Computed values

We ran LDA on trigonal Na2TeF6 [P312] and found that its calculated energy band gap is 3.57 eV.

We ran r2SCAN on tetragonal YV2Ir2 [I4/mmm] and found that its NN V–Ir separation is 2.44 angstrom and its NN Y–Ir separation is 3.24 angstrom.

When triclinic C18H15ClN4O2 [P-1] is calculated with r²SCAN+rVV10, the C 2p orbital occupancy per atom is 2.7, the occupied C 2p band center relative to the valence band maximum is -5.42 eV, the H 1s orbital occupancy per atom is 0.6, the occupied H 1s band center relative to the valence band maximum is -6.54 eV, the O 2p orbital occupancy per atom is 4.8 and the occupied O 2p band center relative to the valence band maximum is -4.77 eV.

When a dilute Bi impurity in hexagonal YbAuIn [P-62m] is calculated with r2SCAN (remark: it replaces Au; with a chemical potential of -1.16 eV for the replaced atom), the solution energy relative to the elemental solute is -0.62 eV.

We ran r²SCAN with spin–orbit coupling on rhombohedral KV(SO4)2 [R-3] and found that its spin magnetization μ₀M is 0.15 T.

We ran PBEsol on PtAu5 [P4/mmm] and found that its ΔHf is 0.02 eV atom⁻¹.

We ran r2SCAN on β-K2SO4-type Cs2SeO4 [Pnma] and found that its mean Cs Bader volume is 35.3 Å3, its mean Se Bader volume is 8.3 Å3 and its mean O Bader volume is 18.5 Å3.

When cubic HfRh2Cu [Fm-3m] is calculated with SevenNet-l3i5 (machine-learned potential), the incompressibility is 178 GPa.

We ran r2SCAN on cubic CoNi7 [Fm-3m] and found that its L* (CIELAB colour) is 86 and its color coordinate a* is 1.

We ran LDA on triclinic C3H20Cl2N2O5Pt [P-1] (external pressure of 2 GPa) and found that its volume is 7.3 Å³ per atom. In the lab, C3H20Cl2N2O5Pt (P-1) at ambient pressure shows a volume of 9.32 Å³/atom (150 K, diffraction).

When a sheet of Ge2SSe [Pmc21] (1 layer) is calculated with rev-vdW-DF2, the cleavage energy Ecl is 0.50 J/m^2.

When interstitial Ga (Ga_i) diffusion in ordered ferroelectric HfZrO4 (q = +1) is calculated with HSE06, the migration energy along [1 0 0] is 1.61 eV.

When orthorhombic KGd(CO3)F2 [Fddd] is calculated with r2SCAN, the mean K Bader volume is 18.7 Å3, the mean Gd Bader volume is 13.8 Å3, the mean C Bader volume is 2.9 Å3, the mean O Bader volume is 14.3 Å3 and the mean F Bader volume is 14.0 Å3.

We ran r²SCAN+U on tetragonal CaMn2F6 [P42/mnm] (T = 300 K) and found that its lattice thermal conductivity along the a axis within a single 100 nm grain is 3.5 W/mK, its phonon thermal conductivity in the b direction inside one 100 nm grain is 3.5 W/mK and its single-grain lattice thermal conductivity κl (c axis, 100 nm grain) is 4.7 W/mK.

When Hf5Si3 [P63/mcm] is calculated with r2SCAN, the crystallographic density Dx is 11.09 g cm⁻³, the average nearest-neighbour interatomic distance is 2.705 angstrom, the lattice constant a is 7.851 angstrom, the length of lattice vector c is 5.479 angstrom and the d_avg (Hf site to first-shell neighbours) is 3.069 angstrom. In experiments on Hf5Si3 (P63/mcm), the density is 10.8 g/cm³ (D8_8, possibly stabilised by C, N, O or B impurities, X-ray density) and a = 7.89, c = 5.558 Å (Mn5Si3 type).

When tetragonal Cu2MgSnTe4 [I-42m] is calculated with AFQMC on cohesion (with the RPA's size correction), the atomisation energy per atom calculated with AFQMC is 3.11 eV atom⁻¹ and the relative correlation contribution to the cohesive energy is 50.8 %.

We ran HSE06 on Ta2TiSiC4 [P3m1] (remark: without LO-TO splitting) and found that its ω_max(Γ) is 765 1/cm.

When the (110) face of orthorhombic RuB2 (B-terminated, with Ru beneath) is calculated with r2SCAN, the WF is 5.30 eV.

When tetragonal Sc4Ge2Sb [I-42d] is calculated with r2SCAN, the NN Sc–Ge separation is 2.70 angstrom and the NN Sc–Sb separation is 2.90 angstrom.

We ran r2SCAN on tetragonal Ca2Ni3ZnGe4 [P-4m2] and found that its ΔHf is -0.50 eV atom⁻¹.

We ran r²SCAN with spin–orbit coupling on electrons as charge carriers in monoclinic Ca(BF4)2 [C2/m] and found that its maximum PF/τ at room temperature is 3.5 ×10¹⁰ W/(m K² s), its maximum PF/τ at 600 K is 9.3 ×10¹⁰ W/(m K² s) and its maximum PF/τ at 900 K is 15 ×10¹⁰ W/(m K² s).

When monoclinic Ca3(AsO4)2 [C2/m] is calculated with r2SCAN, the electron effective mass along [010] is 0.48 m0, the electron effective mass perpendicular to the bc plane is 0.51 m0 and the electron effective mass along c is 0.59 m0.

When orthorhombic Sr2CdO3 [Immm] is calculated with MACE-MPA-0 (machine-learned potential), the volume is 16.9 Å³ per atom.

We ran r2SCAN on rhombohedral TiPt6Bi [R-3m] (non-spin-polarized) and found that its calculated energy band gap is 0.00 eV.

We ran r2SCAN on monoclinic TiTa5C4 [C2/m] and found that its elastic tensor component C46 is -22.3 GPa.

We ran r2SCAN on orthorhombic Ba2Ag5In5 [Pmmm] and found that its DOS at EF is 0.46 per eV per atom.

When tetragonal Nb2PdGa [P4/mmm] is calculated with r2SCAN, the calculated energy band gap is 0.00 eV.

We ran r2SCAN on hexagonal HfN [P63/mmc] and found that its elastic shear modulus is 190 GPa and its Young's modulus is 463 GPa. Measurements on HfN (NaCl type, Fm-3m) find a Young's modulus of 464 GPa. Measurements on HfN (cubic, Fm-3m) find a shear modulus of 202 GPa.

We ran r²SCAN+rVV10 on triclinic NaAt·2H2O [P-1] and found that its mean Na Bader volume is 9.0 Å3, its mean O Bader volume is 20.3 Å3, its mean H Bader volume is 2.9 Å3 and its mean At Bader volume is 60.4 Å3.

We ran r2SCAN on rhombohedral Y3Rh8Pt [R-3m] and found that its Y 4d orbital occupancy per atom is 1.9, its yttrium 4d band centre (filled states only, Fermi level at zero) is -2.54 eV, its Rh 4d orbital occupancy per atom is 8.3, its rhodium 4d band centre (filled states only, Fermi level at zero) is -2.59 eV, its Pt 5d orbital occupancy per atom is 8.9 and its platinum 5d band centre (filled states only, Fermi level at zero) is -3.56 eV.

We ran r2SCAN on InPF6 [R-3m] and found that its elastic tensor component C11 is 27.3 GPa, its elastic tensor component C12 is 12.3 GPa, its elastic tensor component C13 is 11.9 GPa, its elastic tensor component C33 is 30.4 GPa, its elastic tensor component C44 is 6.1 GPa and its elastic tensor component C14 is -3.3 GPa.

When trigonal RbLiPaCl6 [P-31c] is calculated with r²SCAN+rVV10, the Pa magnetic moment is 0.93 μB.